Calculated properties

Within SCAN, As1 I1 Te1 [P3m1, trigonal] is found to have a directional harmonic mean hole mass ⟨1/m_h*⟩⁻¹ of 0.507 m0.
An Al monovacancy in Al5 C3 N1 [P6_3mc, hexagonal] (site 2b at 1/3 2/3 0.89) was studied in r²SCAN with HSE06 band edges (remark: further charges may be stable), where its 300 K emission peak width (FWHM) for capture of a VBM hole by the -3 charge state equals 0.43 eV.
The (10-11) surface of LaMg2Ni9 intermetallic [R-3m, rhombohedral] (terminated by a half-occupied layer of La over Ni) was studied in DFT-r2SCAN, where its E_surf equals 1.76 J/m^2.
Within DFT-HSE06, C16H18O8Zn [C2, monoclinic] is found to have a calculated smallest direct gap of 4.95 eV and a calculated E_g^SOC of 4.87 eV.
V3O5F [P-1] was studied in r²SCAN+U, where its mean Bader effective charge Q_B of V equals 2.16 e, its mean Bader effective charge Q_B of O equals -1.14 e and its mean Bader effective charge Q_B of F equals -0.77 e.
Within DFT-r2SCAN, the (0 1 1) surface of Y2Ni2Ga intermetallic [Immm, orthorhombic] (terminated by Y over Ni) is found to have an E_surf of 1.36 J/m^2.
Within HSE06 + spin-orbit coupling, the indium aluminum telluride InAlTe2 [I4/mcm, tetragonal] is found to have a S_a (undoped, 300 K) of 169 uV/K, a S_a (undoped, 600 K) of 125 uV/K, a S_a (undoped, 900 K) of 99 uV/K, a S_c (undoped, 300 K) of -241 uV/K, a S_c (undoped, 600 K) of -219 uV/K and a S_c (undoped, 900 K) of -215 uV/K.
Na5I4Cl [I4/mmm] was studied in r²SCAN+rVV10 shifted to the HSE06 gap, where its direct absorption onset at α = 1 μm⁻¹ equals 4.82 eV, its calculated blueshift of the absorption onset from the bandgap equals 0.04 eV, its direct absorption onset at α = 10 μm⁻¹ equals 5.90 eV, its direct absorption coefficient at 589 nm equals 0.00 per μm and its ideal solar cell efficiency for a 0.5 μm thick absorber with direct absorption only equals 0.0 %.
Within DFT-HSE06, the gold indium gallium telluride Au2InGaTe4 [I-42m, tetragonal] is found to have a calculated E_gap of 0.00 eV.
the Ca4 Li1 Na1 O2 Sb2 (0 0 1) surface [P-4m2, tetragonal] was studied in r²SCAN+rVV10, where its E_surf equals 0.78 J/m^2.
YScIn2N4 [P2/m] (+2.4% biaxial strain in the (001) plane, other dimensions held) was studied in TM, where its strain-induced change in total energy equals 17.91 meV per atom and its ⟨σ_∥⟩ (tension positive) equals 9.345 GPa.
Within r²SCAN+rVV10 with HSE06 band edges, the Pb self-interstitial in lead bromide iodide (PbIBr) [Pnma, orthorhombic] (in the growth that favours it most) (remark: further charges may be stable) is found to have a defect formation energy ΔH_D,q (q = +4, E_F = E_V) of -2.65 eV, a defect formation energy ΔH_D,q (q = +3, E_F = E_V) of -2.55 eV, a defect formation energy ΔH_D,q (q = +2, E_F = E_V) of -2.41 eV, a defect formation energy ΔH_D,q (q = +1, E_F = E_V) of -0.14 eV and a defect formation energy ΔH_D,q (q = 0, E_F = E_V) of 2.00 eV.
Within DFT (LDA), a neutral Al-on-As antisite in GaAlAsSb [P3m1] (36-atom cell, from the pure elements) (remark: doubtful: it includes the strain energy of another functional's geometry) is found to have a defect formation enthalpy ΔH_f of 2.21 eV.
The (10-11) surface of magnesium antimonide (Mg3Sb2) [P-3m1, trigonal] was studied in DFT-r2SCAN, where its E_surf equals 0.41 J/m^2.
Within PBEsol+DMFT, Mn2NiSn intermetallic [P4/mmm, tetragonal] is found to have a max. long-lived d moment (PM state) of 3.377 μ_B and a maximum equal-time d-shell moment of 3.557 μ_B.
The O self-interstitial in Mg2 O1 Se1 [Pmmn, orthorhombic] (in the growth that favours it most) was studied in r²SCAN with HSE06 band edges (remark: further charges may be stable), where its energy of defect formation with the Fermi level at the gap centre equals 2.06 eV.
Measurements on Ag3PS4 (Pmn21) find an optical gap of 2.43 eV (at room temperature, by diffuse reflectance). Within DFT-PBEsol, silver tetrathiophosphate (Ag3PS4) [Pmn2_1, orthorhombic] is found to have a calculated E_gap of 0.98 eV.
Within DFT-r2SCAN, the samarium cobalt germanide SmCoGe [Pnma, orthorhombic] is found to have a resistivity × MFP, worst axis of 47.7 ×10⁻¹⁶ Ω m².
Y4Ir2Ga intermetallic [R-3m, rhombohedral] was studied in DFT-r2SCAN, where its nearest-neighbour Y–Ir distance equals 2.91 Å and its nearest-neighbour Y–Ga distance equals 3.02 Å.
Within DFT-HSE06, the lutetium copper iron oxide LuCu3Fe4O12 [Im-3, cubic] is found to have a calculated smallest direct gap of 2.04 eV.
A neutral Ru monovacancy (next to 4 Co, 4 Ru and 4 Ta) in Ta2Ru3Co3 intermetallic [P4mm, tetragonal] (32-atom cell) was studied in HSE12, where its DOS near E_F (about ±0.4 eV) equals 0.508 states/eV per atom.
Within DFT-r2SCAN, BaLaIn intermetallic [P4/nmm, tetragonal] is found to have an EFG V_zz (Ba) of -1.01 ×10²¹ V/m², a (V_xx − V_yy)/V_zz at the Ba site of 0.13, a magnitude of e²qQ/h at the Ba site of 5.74 MHz, a frequency of the uppermost Ba NQR line of 2.88 MHz, an EFG V_zz (La) of 9.70 ×10²¹ V/m² and a (V_xx − V_yy)/V_zz at the La site of 0.00.
Within DFT-r2SCAN, Cr1 Li4 O12 Po3 [P2, monoclinic] is found to have a mean Bader effective charge Q_B of Li of 0.91 e, a mean Bader effective charge Q_B of Cr of 2.09 e, a mean Bader effective charge Q_B of Po of 2.79 e and a mean Bader effective charge Q_B of O of -1.17 e.
Electrons in BaAg2SiTe3S [Cm] was studied in r²SCAN + spin-orbit coupling (remark: The undoped crystal's own electrons and holes change the coefficient by 10 μV/K or more up to 10¹⁸ per cm³ at 900 K, and the second set's often at heavier doping and lower temperature too. Those values hang on the gap, and on giving electrons and holes the same relaxation time. r2SCAN usually makes a gap too narrow. HSE06 gives these bands a gap of 1.28 eV), where its S (300 K, doping 1e+18 cm⁻³) equals -407 uV/K, its S (300 K, doping 1e+19 cm⁻³) equals -218 uV/K, its S (300 K, doping 1e+20 cm⁻³) equals -83 uV/K and its S (300 K, doping 1e+21 cm⁻³) equals -28 uV/K.